MS-PBEl run on MoRh8 [I4/mmm] (remark: doubtful: it includes the strain energy of another functional's geometry) finished: formation energy per atom = -0.1 eV atom⁻¹
r2SCAN meta-GGA run on Fe4CoIn2 [R-3m] (remark: doubtful: it includes the strain energy of another functional's geometry) finished: formation energy per atom = 0.1 eV atom⁻¹
r2SCAN meta-GGA run on Cd3UO6 [R-3] finished: formation energy per atom = -2.1 eV atom⁻¹
r2SCAN meta-GGA run on Sr-åkermanite (distrontium magnesium disilicate) finished: formation energy per atom = -3.2 eV atom⁻¹ [lab value: formation enthalpy -921.74 kcal/mol (298 K)]
r2SCAN meta-GGA run on CuZn3Ga2 [P4/mmm] finished: formation energy per atom = 0.0 eV atom⁻¹
r2SCAN meta-GGA run on HfFeRh4Zn2 [P4/mmm] finished: formation energy per atom = -0.7 eV atom⁻¹
r2SCAN0 run on AgIrF7 [Pnma] finished: formation energy per atom = -1.6 eV atom⁻¹
r2SCAN+U run on Ca6Co3RhO12 [P-1] finished: formation energy per atom = -2.3 eV atom⁻¹
r2SCANh run on Bi16Zr7TiO40 [Cm] finished: formation energy per atom = -2.1 eV atom⁻¹
HSE06 hybrid DFT run on SiO2 [Cc] (remark: doubtful: it includes the strain energy of another functional's geometry) finished: formation energy per atom = -3.0 eV atom⁻¹ [lab value: formation enthalpy -907.4 kJ/mol (298.15 K, assessed thermochemical data)]
GGA-PBEsol run on YOs2Ge2 [I4/mmm] finished: formation energy per atom = -0.4 eV atom⁻¹
r2SCAN meta-GGA run on Ru4ZnP2 [P4/mmm] finished: formation energy per atom = -0.2 eV atom⁻¹
r2SCAN meta-GGA run on ErPd2Ge [Pnma] finished: formation energy per atom = -1.0 eV atom⁻¹
PET-OMat-S (machine-learned potential) run on Nb2AlC MAX phase finished: formation energy per atom = -0.5 eV atom⁻¹
DFT-LDA run on TiRh6Al5 [Cmmm] (remark: doubtful: it includes the strain energy of another functional's geometry) finished: formation energy per atom = -1.1 eV atom⁻¹
DFT-LDA run on ScAl4Sb5 [I-4] finished: formation energy per atom = -0.2 eV atom⁻¹
TPSS run on Li4CuCl5 [R3m] (remark: doubtful: it includes the strain energy of another functional's geometry) finished: formation energy per atom = -1.6 eV atom⁻¹
r2SCAN+rVV10 run on P4S6 (tetraphosphorus hexasulfide) [P21/c] finished: formation energy per atom = -0.2 eV atom⁻¹ [lab value: P2S3 (phase not stated): formation enthalpy -80 kJ/mol]
r2SCAN+rVV10 run on SnSiS3 [P1] finished: formation energy per atom = -0.6 eV atom⁻¹
optB86b-vdW run on Li2WO4 (dilithium tungstate) [R-3] finished: formation energy per atom = -2.4 eV atom⁻¹ [lab value: formation enthalpy -1603 kJ/mol, or -2.373 eV/atom]
MACE-MPA-0 (machine-learned potential) run on CdSn2Se3 [P-3m1] finished: formation energy per atom = -0.5 eV atom⁻¹
r2SCAN meta-GGA run on Ba2IrZn2 [C2/m] finished: formation energy per atom = -0.3 eV atom⁻¹
r2SCAN meta-GGA run on Sr2AgZn4Al3 [P-4m2] finished: formation energy per atom = -0.3 eV atom⁻¹
HSE06 hybrid DFT run on ZrPt2Ni [P4/mmm] finished: formation energy per atom = -1.0 eV atom⁻¹